DFT results

- La4CoBi2 (space group Cmmm): r2SCAN meta-GGA E_form -0.73 eV/atom
- Pt(SO₄)₂ (space group No. 12), electron carriers: HSE06 with spin–orbit coupling Seebeck coefficient (1e+18 cm⁻³ doping, 600 K) -736 uV/K, Seebeck coefficient (1e+19 cm⁻³ doping, 600 K) -538 uV/K, Seebeck coefficient (1e+20 cm⁻³ doping, 600 K) -341 uV/K, Seebeck coefficient (1e+21 cm⁻³ doping, 600 K) -155 uV/K
- Ba₃Sb₂O (0 1 0) surface (space group No. 55): HSE06, as a correction to r2SCAN+rVV10 surface HSE06 ionization potential 1.93 eV, HSE06 electron affinity of the most stable surface 0.98 eV
- Ba3Lu2O6 (space group I4/mmm), (101) surface, 4.2 Å film: WC calculated lowest direct band-gap energy E_dir 3.455 eV
- EuGeSbO₆ (space group No. 149): r2SCAN meta-GGA energy separation between the spin-up and spin-down valence band maxima 0.34 eV, conduction band edge splitting ΔEc between spin channels 3.57 eV
- C13H11NO5S (space group P-1): r2SCAN+rVV10 E above hull 268 meV/atom, E_coh 5.05 eV/atom, mass density 1.59 g/cm3
- C₁₂H₁₂N₂O₇ (space group No. 18): r2SCAN+rVV10 E above hull 173 meV/atom, E_coh 5.06 eV/atom, mass density 1.63 g/cm3
- MgCdS₂ (space group No. 160), uniaxial strain ∥ [0001]: +1%: PET-OMat-S+D3(BJ) (machine-learned potential) average volume per atom 23.8 A^3/atom
- wurtzite ZnO, Ag_Zn-Li_Zn complex: HSE06 hybrid DFT (remark: a level of Li_Zn(0) may be missing; Li_Zn probably holds its hole too weakly here) association energy (p-type limit, EF = Ev, > 0 is attractive) 0.45 eV, association energy (neutral defects, > 0 is attractive) 0.72 eV
- Ca4Bi2O (space group I4/mmm), Ca vacancy, site 4c at 0 0.5 0, in the growth that favours it most: r2SCAN+rVV10 with HSE06 band edges defect formation energy at mid-gap 0.31 eV
- VGaGe (space group No. 43): HSE06 hybrid DFT calculated band gap 0.00 eV
- VCoIrZn (space group No. 216): r2SCAN meta-GGA number of electrons in occupied 3d states per Zn atom 9.9, zinc 3d band centre (filled states only, Fermi level at zero) -7.45 eV
- tetragonal SrO₂(001) grown on tetragonal InGaAs₂(100) [zincblende (110)]: r2SCAN+rVV10 with HSE06 band edges ΔEv (SrO₂ relative to InGaAs₂) -1.42 eV, ΔEc (SrO₂ relative to InGaAs₂) 2.73 eV
- SrAu2S2 (space group I41/amd): r2SCAN+rVV10 mean net atomic charge of Sr from Bader analysis 1.57 e, mean net atomic charge of Au from Bader analysis 0.06 e, mean net atomic charge of S from Bader analysis -0.84 e
- Ba₄RhCu₂Zn (space group No. 187): r2SCAN+rVV10 ε″ (interband, 0.5 eV) 50, ε″ (interband, 0.75 eV) 32, ε″ (interband, 1 eV) 31, ε″ (interband, 1.25 eV) 22, ε″ (interband, 1.5 eV) 16, ε″ (interband, 2 eV) 10
- CoSbAsO6 (space group P-31c): r2SCAN+U and HSE06 high-frequency dielectric constant 3.85, vibrational part of the static dielectric constant 6.74, RI 1.96, birefringence magnitude 0.156, optical reflectivity at photon energies below Eg 0.105, electronic part of the polarisability (αel) 11.3 Å³ per formula unit
- orthorhombic LaTaO₄, point defect Eu_La: r2SCAN with HSE06 band edges (remark: The perfect crystal gains by a distortion that a defect or a carrier set off in another calculation, so it is probably unstable at 0 K, and these numbers are for the undistorted form) ZPL (h⁺ capture at q = -1) 3.48 eV, reorganisation energy λ for hole capture by a centre of charge -1 0.67 eV, mean phonon energy Eph for capture of a hole by the -1 charge state 54 meV, lower bound on the electron–phonon coupling strength (Huang–Rhys S) for hole capture at defect charge -1 12.4, classical barrier height Eb for nonradiative h⁺ capture at q = -1 2.94 eV, Eem (radiative h⁺ capture, initial charge -1) 2.81 eV
- Y₁₂Co₆In (space group No. 204): r2SCAN meta-GGA E_form -0.15 eV/atom
- CaTiF₆ (space group No. 225): DFT-LDA calculated band gap 4.86 eV
- RbKSiSeS₂ (space group No. 12): r2SCAN+rVV10 shifted to the HSE06 gap n (E ∥ b, λ = 589 nm) 1.92, RI (589 nm, ⊥ bc plane) 2.02, refractive index nc at 589 nm 2.08
- beta-LiFePO₄: r2SCAN+U percentage change in lattice constant a for a volume change of 1% 0.34, percent change in lattice parameter b per 1% change in volume 0.23, per cent change in c-axis length for a unit-cell volume change of 1 per cent 0.43
- hexagonal BN(0001) grown on orthorhombic P(010): r2SCAN+rVV10 with HSE06 band edges ΔEv (BN relative to P) -2.30 eV, ΔEc (BN relative to P) 2.82 eV
- SrGe₃S₄ (space group No. 6): HSE06 with spin–orbit coupling undoped electrical conductivity over relaxation time at 600 K 6.2e-05 ×10¹⁸ per Ω m s, undoped electrical conductivity over relaxation time at 900 K 0.0049 ×10¹⁸ per Ω m s
- Ti₃NbSn₂N₂ (space group No. 156): r2SCAN meta-GGA ε″ (interband, 3 eV) 12, ε″ (interband, 5 eV) 9.8
- Hf₂Au₂InGa (space group No. 160), superlattice period 1 + 1: HSE06 hybrid DFT calculated band gap 0.70 eV
- Ag2ScGaSe4 (space group I-4): r2SCAN+rVV10 mean net atomic charge of Ag from Bader analysis 0.34 e, mean net atomic charge of Sc from Bader analysis 1.76 e, mean net atomic charge of Ga from Bader analysis 1.11 e, mean net atomic charge of Se from Bader analysis -0.89 e
- Cr₃S₄ (space group No. 141), u: 6.5, double counting: fixed, bands: pbesol, kelvin: 600: PBEsol+DMFT at 600 K with U = 6.5 eV and a fixed double counting spectral weight on magnetic ions normalised to the total at the poorer edge of the DMFT energy gap, assigned 0 if there is no gap or a broad band sets it 0.00 %
- Ti₃Ir₂Ga (space group No. 123): r2SCAN meta-GGA Ti 3d PDOS at EF (states/eV/Ti atom) 0.85, Ir 5d PDOS at EF (states/eV/Ir atom) 0.30, Ga 4s PDOS at EF (states/eV/Ga atom) 0.051, Ga 4p PDOS at EF (states/eV/Ga atom) 0.22
- C₇H₅CuN₆S (space group No. 14): r2SCAN+rVV10 pressure derivative of the band gap -0.2 meV/GPa, calculated ∂Eg/∂(ln V) 0.00 eV, calculated volume deformation potential of the minimum direct band gap -0.30 eV, bulk modulus of elasticity 17.3 GPa
- aragonite-type SrCO₃: B3LYP compression modulus 59 GPa; vs measured: bulk modulus 62 GPa (powder, high-pressure X-ray diffraction)
- CuAg₁₂In₃ (space group No. 123): r2SCAN meta-GGA average volume of copper atoms by Bader partitioning 13.6 Å^3, average volume of silver atoms by Bader partitioning 17.9 Å^3, average volume of indium atoms by Bader partitioning 18.3 Å^3
- P63/mmc C(0001) on F-43m GaN(110): r2SCAN+rVV10 with HSE06 band edges (remark: this method failed a lab check: a barrier's change between two metals on one substrate) n-type SBH 1.06 eV, p-type SBH 1.95 eV; vs measured: C on GaN: Schottky barrier for electrons 1.24 eV (graphene contact), Schottky barrier for holes 1.68 eV (film, 6.9e+17 carriers per cm³, p-type; CVD monolayer graphene contact annealed at 550 C; thermionic field emission fit, contact resistance vs temperature)